Laboratory data

Task: give the experimental result for BAsH4NO4F (Cc, Z = 4, 293 K, diffraction).
Answer: volume of the unit cell 459.5 Å³

Q: What volume of the unit cell has been measured for Nb2CuC (P63/mmc, 8 atoms per cell, powder, X-ray diffraction)?
A: 117 Å³.

Q: What volume of the unit cell has been measured for SrGa2H2 (P-3m1, 5 atoms per cell, diffraction)?
A: 78.54 Å³.

Q: What volume of the unit cell has been measured for Ba5Co5O14 (P-3m1, Z = 1, X-ray and neutron diffraction)?
A: 329.1 Å³.

Task: give the experimental result for Mg3Pr (Fe3Al type (D0_3), Fm-3m, Z = 4).
Answer: volume of the unit cell 407.7 Å³

Task: give the experimental result for Co (P63/mmc, 2 atoms per cell).
Answer: volume of the unit cell 22.32 Å³

Task: give the experimental result for Mn3O4 (I41/amd, Z = 4, 10 K, neutron powder diffraction).
Answer: volume of the unit cell 312.4 Å³

Task: give the experimental result for TlNi2Se2 (ThCr2Si2-type tetragonal, I4/mmm, 10 atoms per cell, 300 K, powder XRD).
Answer: volume of the unit cell 201.1 Å³

Task: give the experimental result for IrSi3 (hexagonal, P63mc, 8 atoms per cell).
Answer: volume of the unit cell 108.6 Å³

Task: give the experimental result for Cu2P8Se3Br2 (Pbcm, Z = 4, diffraction).
Answer: volume of the unit cell 1452 Å³

Task: give the experimental result for Sr4PtO6 (K4CdCl6 type, R-3c, hexagonal axes, 66 atoms per cell).
Answer: volume of the unit cell 977.5 Å³

Q: What volume of the unit cell has been measured for CaCN2 (R-3m, hexagonal axes, Z = 3, diffraction)?
A: 175.2 Å³.

Task: give the experimental result for C9H7CrNO3 (P-1, 42 atoms per cell, 150 K, diffraction).
Answer: volume of the unit cell 455.5 Å³

Task: give the experimental result for CsAlCl4 (Pnma, 24 atoms per cell, diffraction).
Answer: volume of the unit cell 776.4 Å³

Q: What volume of the unit cell has been measured for TlSmS2 (alpha-NaFeO2 type, R-3m, hexagonal axes, 12 atoms per cell)?
A: 328.7 Å³.

Q: What volume of the unit cell has been measured for C6S2N3F4 (C2/c, 120 atoms per cell, 90 K, diffraction)?
A: 1577 Å³.

Q: What volume of the unit cell has been measured for LaI3O9 (Cc, 156 atoms per cell, 293 K, diffraction)?
A: 2418 Å³.

Task: give the experimental result for LuH3 (fcc, Fm-3m, Z = 4, high-pressure phase, extrapolated to ambient pressure, X-ray diffraction).
Answer: volume of the unit cell 134.2 Å³

Task: give the experimental result for C (graphite, P63/mmc, 4 atoms per cell, 300 K).
Answer: volume of the unit cell 35.11 Å³

Task: give the experimental result for Al (fcc, Fm-3m, 4 atoms per cell, 293 K).
Answer: volume of the unit cell 65.99 Å³

Task: give the experimental result for K2RuCl6 (Fm-3m, Z = 4).
Answer: volume of the unit cell 923.4 Å³

Task: give the experimental result for PrCo2B2 (I4/mmm, 10 atoms per cell).
Answer: volume of the unit cell 128.9 Å³

Q: What volume of the unit cell has been measured for ErZn12 (I4/mmm, 26 atoms per cell, diffraction)?
A: 406.9 Å³.

Q: What volume of the unit cell has been measured for TiS2 (1T, P-3m1, 3 atoms per cell)?
A: 57.22 Å³.